Simulation summary

Crystal	Symmetry	Functional	Remark	Result	lab value
BaCo2O3(CO3)	P1	r²SCAN+U	-	largest site-resolved magnetic moment 2.61 μB; saturation magnetisation μ_0M_s 0.00 T; min(E_non-FM) − EFM -5 meV per magnetic atom	-
Li2UN2	P-3m1	r2SCAN	-	largest site-resolved magnetic moment 1.62 μB; saturation magnetisation μ_0M_s 0.00 T; abs(P(EF)) 0.0 %; min(E_non-FM) − EFM -18 meV per magnetic atom	-
K4Ag3O4	I4/mmm	r2SCAN	the magnetic order is undecided	largest site-resolved magnetic moment 0.25 μB; saturation magnetisation μ_0M_s 0.00 T; abs(P(EF)) 0.0 %; min(E_non-FM) − EFM -3.1 meV per magnetic atom	-
NiCoMnSe3	Cc	r2SCAN	-	largest site-resolved magnetic moment 4.18 μB; saturation magnetisation μ_0M_s 0.00 T; min(E_non-FM) − EFM -17.7 meV per magnetic atom	-
ZnNi2O4	I4_1/amd	r2SCAN	-	largest site-resolved magnetic moment 0.86 μB; saturation magnetisation μ_0M_s 0.34 T; abs(P(EF)) 100 %; min(E_non-FM) − EFM 5 meV per magnetic atom	-
LiCoAsO4	Pc	PBE	-	largest site-resolved magnetic moment 2.34 μB; saturation magnetisation μ_0M_s 0.37 T; min(E_non-FM) − EFM 0.9 meV per magnetic atom	-
LiCrO2	P63mc	r²SCAN+rVV10	-	largest site-resolved magnetic moment 2.35 μB; saturation magnetisation μ_0M_s 0.00 T; min(E_non-FM) − EFM -91 meV per magnetic atom	LiCrO2 (R-3m): ordered moment 2.68 μB (for Cr, neutron diffraction)
Mn(AsF6)F2	C2	r²SCAN+U	-	largest site-resolved magnetic moment 3.13 μB; saturation magnetisation μ_0M_s 0.00 T; min(E_non-FM) − EFM -1 meV per magnetic atom	-
CaFe4O6	Cmcm	r²SCAN+U	the magnetic order is undecided	largest site-resolved magnetic moment 3.88 μB; saturation magnetisation μ_0M_s 0.00 T; min(E_non-FM) − EFM -84 meV per magnetic atom	-
Mn3Fe4Co2Si3	Imm2	PBE	-	largest site-resolved magnetic moment 2.52 μB; saturation magnetisation μ_0M_s 0.98 T; abs(P(EF)) 100 %; min(E_non-FM) − EFM 33 meV per magnetic atom	-
UIrZn	P-62m	r2SCAN	-	largest site-resolved magnetic moment 2.09 μB; saturation magnetisation μ_0M_s 0.52 T; abs(P(EF)) 40 %; min(E_non-FM) − EFM 26 meV per magnetic atom	-
Mg2MnAsN	P4/mmm	r2SCAN	-	largest site-resolved magnetic moment 3.67 μB; saturation magnetisation μ_0M_s 0.00 T; min(E_non-FM) − EFM -201.1 meV per magnetic atom	-
AgHgNiCl6	Pc	r²SCAN+rVV10	-	largest site-resolved magnetic moment 1.49 μB; saturation magnetisation μ_0M_s 0.06 T; abs(P(EF)) 100 %; min(E_non-FM) − EFM 15 meV per magnetic atom	-
Li2MnSiO4	P1	r²SCAN+U	-	largest site-resolved magnetic moment 4.05 μB; min(E_non-FM) − EFM -34 meV per magnetic atom	-
NiGeO3	R3c	r²SCAN+U	-	largest site-resolved magnetic moment 1.68 μB; saturation magnetisation μ_0M_s 0.00 T; min(E_non-FM) − EFM -2 meV per magnetic atom	-
KTiF3	Pm-3m	r²SCAN+rVV10	-	largest site-resolved magnetic moment 1.33 μB; saturation magnetisation μ_0M_s 0.00 T; min(E_non-FM) − EFM -12.3 meV per magnetic atom	-
Na2RhTeO6	R3	r2SCAN	the magnetic order is undecided	largest site-resolved magnetic moment 0.51 μB; saturation magnetisation μ_0M_s 0.09 T; min(E_non-FM) − EFM 0.0 meV per magnetic atom	-
YCo4B4	P4_2/nmc	r2SCAN	the magnetic order is undecided	largest site-resolved magnetic moment 0.64 μB; saturation magnetisation μ_0M_s 0.00 T; abs(P(EF)) 0.0 %; min(E_non-FM) − EFM -1 meV per magnetic atom	-
MnNiAl2	P4/mmm	r2SCAN	-	largest site-resolved magnetic moment 3.00 μB; saturation magnetisation μ_0M_s 0.65 T; abs(P(EF)) 7 %; min(E_non-FM) − EFM 12 meV per magnetic atom	Ni0.5Mn0.5Al (alloy, Pm-3m): saturation moment per atom 0.385 μB (4 K, vibrating sample magnetometry)
FeBr3	R-3	r²SCAN+rVV10	-	largest site-resolved magnetic moment 3.91 μB; saturation magnetisation μ_0M_s 0.00 T; min(E_non-FM) − EFM -16 meV per magnetic atom	ordered moment 4.9 μB (single crystal, for Fe, 4.8 K, single-crystal neutron diffraction)
Mn2FePt	P4/mmm	PBE	-	largest site-resolved magnetic moment 3.20 μB; saturation magnetisation μ_0M_s 0.39 T; abs(P(EF)) 45 %	-
CuCo(CN)2	Cc	r2SCAN	-	largest site-resolved magnetic moment 1.75 μB; saturation magnetisation μ_0M_s 0.00 T; min(E_non-FM) − EFM -10.1 meV per magnetic atom	-
PuPt2	Fd-3m	PBE	-	largest site-resolved magnetic moment 5.06 μB; saturation magnetisation μ_0M_s 1.06 T; abs(P(EF)) 85 %; min(E_non-FM) − EFM 27 meV per magnetic atom	-
Tl3CrCl5	P4/mbm	r²SCAN+U+rVV10	-	largest site-resolved magnetic moment 3.38 μB; saturation magnetisation μ_0M_s 0.00 T; min(E_non-FM) − EFM -5 meV per magnetic atom	-
Fe5(OH)3F7	Cm	r²SCAN+U	the magnetic order is undecided	largest site-resolved magnetic moment 3.45 μB; saturation magnetisation μ_0M_s 0.25 T; min(E_non-FM) − EFM -18 meV per magnetic atom	-
VCoGa8	P4/mmm	r2SCAN	-	largest site-resolved magnetic moment 1.68 μB; saturation magnetisation μ_0M_s 0.00 T; abs(P(EF)) 0.0 %; min(E_non-FM) − EFM -54 meV per magnetic atom	-
K3Fe2S4	P-1	r2SCAN	-	largest site-resolved magnetic moment 3.41 μB; saturation magnetisation μ_0M_s 0.00 T; min(E_non-FM) − EFM -180 meV per magnetic atom	-
Y2Co15Zn2	R-3m	r2SCAN	-	largest site-resolved magnetic moment 1.90 μB; saturation magnetisation μ_0M_s 1.19 T; abs(P(EF)) 58 %; min(E_non-FM) − EFM 131 meV per magnetic atom	-
Cs2KCrBr6	P2_1/c	PBE	-	largest site-resolved magnetic moment 2.80 μB; saturation magnetisation μ_0M_s 0.00 T; min(E_non-FM) − EFM -1 meV per magnetic atom	-
Er2MgZr	Fm-3m	r2SCAN	4f moments left out	largest site-resolved magnetic moment 1.27 μB; saturation magnetisation μ_0M_s 0.00 T; abs(P(EF)) 0.0 %; min(E_non-FM) − EFM -25 meV per magnetic atom	-
NbMnBe	Cmcm	r2SCAN	-	largest site-resolved magnetic moment 2.68 μB; saturation magnetisation μ_0M_s 0.00 T; abs(P(EF)) 0.0 %; min(E_non-FM) − EFM -225 meV per magnetic atom	-
BaCr2H4O	I4mm	r2SCAN	-	largest site-resolved magnetic moment 2.43 μB; saturation magnetisation μ_0M_s 0.00 T; min(E_non-FM) − EFM -351 meV per magnetic atom	-